According to HSE12+SOC, Bi₄O₇ (P1̄, #2) (-2% equibiaxial strain in (001)) has a theoretical smallest direct gap of 2.575 eV. In the lab, unstrained Bi4O7 (P-1) shows a band gap of 1.82 eV (powder, UV-vis diffuse reflectance).